Computed values

2H-SnS2 (space group P-3m1, trigonal) ((0001)-plane biaxial strain: -3%) was studied in GW (G0W0 from PBEsol), where its calculated band gap equals 2.03 eV. In the lab, unstrained SnS2 (hexagonal, P-3m1) shows a band gap of 2.3 eV.
ordered GaP0.5As0.5 (space group P-4m2, tetragonal) was studied in HSE06@PBE, where its calculated band gap equals 1.97 eV. Experiment gives GaP0.5As0.5 (alloy, F-43m) a band gap of 2.05 eV.
An atomically thin sheet of 3R-MoTe2 (space group R3m, rhombohedral) (thickness of 2 layers) was studied in HSE06@PBE, where its calculated band gap equals 1.46 eV. Measurements on MoTe2 (phase not stated) find an optical gap of 1.1 eV (monolayer, direct gap).
LaBN2 (space group P-6, hexagonal) was studied in DFT-HSE06, where its calculated band gap equals 1.59 eV.
rhombohedral Al4C3 (space group R-3m, rhombohedral) was studied in DFT-PBEsol, where its calculated band gap equals 1.24 eV. As measured, it has a band gap of 2.0 eV (approximate value).
Within DFT-r2SCAN, Y3IrI3 (space group P2_1/m, monoclinic) is found to have a calculated band gap of 0.00 eV.
Within DFT-PBEsol, HfTaC2 (space group P-6m2, hexagonal) is found to have a calculated band gap of 0.00 eV.
CsAu (space group Pnma, orthorhombic) was studied in r2SCAN+rVV10, where its calculated band gap equals 0.79 eV. Experiment gives CsAu (CsCl type, Pm-3m) an optical gap of 2.6 eV (298 K).
Within PBE0, Ge2ZrTiO6 (space group I4mm) is found to have a calculated band gap of 3.15 eV.
Within HSE06@PBE, rock-salt NaCl (space group Fm-3m, cubic) is found to have a calculated band gap of 6.50 eV. In experiments on NaCl (Fm-3m), the band gap is 8.5 eV (NaCl structure, approximate value).
AlBN2 (space group P3m1) (-2.25% uniaxial strain along [1-100]) was studied in DFT-r2SCAN, where its calculated band gap equals 4.66 eV.
TiNbCo6 (space group P-6m2, hexagonal) was studied in DFT-PBEsol, where its calculated band gap equals 0.00 eV.
Within r2SCAN+rVV10, Mg3Al6Pb2C5 (space group P-3m1, trigonal) (spin-paired calculation) is found to have a calculated band gap of 0.00 eV.
The (010) surface of Na2ZnGeO4 (space group C2/m) (7.6 Å film) was studied in HSE06@PBE, where its calculated band gap equals 2.98 eV.
Within HSE06@PBE, Li4HCl3 (space group Pm-3m, cubic) is found to have a calculated band gap of 5.97 eV.
BeTe (space group Pnma, orthorhombic) was studied in DFT-HSE06, where its calculated band gap equals 2.57 eV. In the lab, BeTe (zinc blende, F-43m) shows a band gap of 2.8 eV (300 K, indirect, optical reflection).
A film, in (0001) orientation, of Ag (around 7 angstroms thick, outermost silver swapped out for cobalt) was studied in DFT-PBEsol, where its calculated band gap equals 0.00 eV.
Within DFT-r2SCAN, SrCuSF (space group Cmme, orthorhombic) is found to have a calculated band gap of 1.81 eV. In experiments on SrCuSF (P4/nmm), the band gap is 3.1 eV.
Within GFN1-xTB (tight binding), SiC (space group Cmmm, orthorhombic) (+6.75% [010]/[100] shear strain) is found to have a calculated band gap of 0.00 eV. As measured, unstrained SiC (6H, P63mc) has a band gap of 3.02 eV (0 K, indirect).
Rb2CuTaS4 (space group F222, orthorhombic) was studied in an optimally tuned hybrid with spin-orbit coupling, where its calculated band gap equals 3.91 eV.
Within HSE06@PBE, zinc-blende AlAs (space group F-43m, cubic) (under 2 GPa) is found to have a calculated band gap of 2.05 eV. In the lab, AlAs (zincblende, F-43m) at ambient pressure shows a band gap of 2.15 eV (300 K, indirect).
Within DFT-r2SCAN, hexagonal La2O3 is found to have a calculated band gap of 4.25 eV. As measured, it has a band gap of 6.0 eV (indirect, approximate).
SiO2 (space group I4/mmm, tetragonal) (under 6 GPa) was studied in r2SCAN+D3(BJ), where its calculated band gap equals 6.05 eV. When SiO2 (phase not stated) at ambient pressure is measured, the band gap is 9.0 eV (indirect).
Within DFT-HSE06, irarsite (IrAsS) (space group P2_13, cubic) is found to have a calculated band gap of 2.38 eV.